DFT results

Within DFT-r2SCAN, MgNiAl3 [P21/m] is found to have a Ni–Al nearest-neighbor distance of 2.35 angstrom and a Mg–Ni nearest-neighbor distance of 2.73 angstrom. trigonal CsLiZrF₆ [P312] (biaxially strained by +3% in the (0001) plane) was studied in DFT-PBEsol, where its computed lowest direct band-gap energy E_dir equals 6.949 eV. Within DD-r2SCANH with spin-orbit coupling, monoclinic Ga₈O₅(BO₄)(BO₃)₃ [Cm] is found to have a computed band gap of 6.76 eV. In experiments on Ga8O5(BO4)(BO3)3 (C2/m), the band gap is 4.46 eV (powder, sol-gel synthesis). orthorhombic KTmMnTe₃ [Cmcm] was studied in r2SCAN+rVV10, where its size of the Mn NMR quadrupolar coupling C_Q equals 17.3 MHz and its highest-frequency Mn NQR line equals 4.98 MHz. Within DFT-r2SCAN, interstitial N in Ni21Sn2B6 [Fm-3m] is found to have a binding energy of a single interstitial N atom of -1.15 eV, a ΔV on adding one N atom of 9.4 Å3 and a net spin moment change of the simulation cell after inserting one nitrogen atom of -0.88 Bohr magnetons. Within r2SCAN+rVV10, Fm-3m Pt(110) on P63/mcm Hf5Al3N(10-10) is found to have a W_sep of 5.44 J/m2, a minimum interfacial distance of 2.41 angstrom and a contact potential difference Φ(film) − Φ(substrate) of 0.708 eV. Within DFT-r2SCAN, monoclinic V₂Mo₈Al [C2/m] is found to have a mean Bader atomic volume of vanadium of 10.8 Å3, a mean Bader atomic volume of molybdenum of 16.8 Å3 and a mean Bader atomic volume of aluminum of 9.7 Å3. tetragonal CaPt₂GaSn [P4/nmm] was studied in DFT-r2SCAN, where its DOS(E_F) (with SOC) equals 0.57 per eV per atom. orthorhombic Sr₃As₄ [Fdd2] was studied in DFT-r2SCAN, where its modulus of rigidity (G) equals 25 GPa and its E equals 62 GPa. Within DFT-r2SCAN, monoclinic MnAlGe (manganese aluminum germanide) [Cm] is found to have a V/N of 14.2 Å^3/atom. Measurements on MnAlGe (P4/nmm) find a volume of 15.15 Å³/atom (diffraction). Within DFT-r2SCAN, monoclinic Ag₃Mg₂RuO₆ [C2/m] is found to have an E_f of -1.35 eV/atom. Within r2SCAN+U, monoclinic HgCrO₄ (mercuric chromate) [P2₁/c] is found to have a modulus of rigidity (G) of 15 GPa and an E of 38 GPa.